Rb₃SbO₄ (I-42m, #121) by r²SCAN+rVV10 → CBM effective mass 0.49 m₀
LiAl(CN₂)₂ (Pbcn, #60) by DFT-r2SCAN → CBM effective mass 0.86 m₀
C13H17I2N5O2Pt (P-1) by rVV10 → CBM effective mass 3.62 m₀
zinc(II) oxide (R3m, #160), (10-10)-plane biaxial strain: -1% by PBEsol+D3 → CBM effective mass 0.15 m₀; vs lab value: unstrained ZnO (P63mc): electron mass 0.24 mₑ
CsAg₂SbCl₆ (R3, #146) by r²SCAN+rVV10 → CBM effective mass 1.90 m₀
Ba3Ir2O9 (R-3c) by DFT-r2SCAN → CBM effective mass 13.00 m₀
BaCa₂MoO₆ (R-3, #148) by DFT-r2SCAN → CBM effective mass 1.60 m₀
AgNCO (Cmcm, #63), at 8 GPa by DFT (LDA) → CBM effective mass 0.55 m₀
Cs4NiP2S8 (P-1) by r²SCAN+rVV10 → CBM effective mass 4.60 m₀
LaIrF6 (P-31c) by DFT-r2SCAN → CBM effective mass 8.90 m₀
Li₂PbTa₂O₇ (I4/mmm, #139) by DFT-r2SCAN → CBM effective mass 0.49 m₀
CsYSnTe₃ (P2₁/m, #11) by r²SCAN+rVV10 → CBM effective mass 0.38 m₀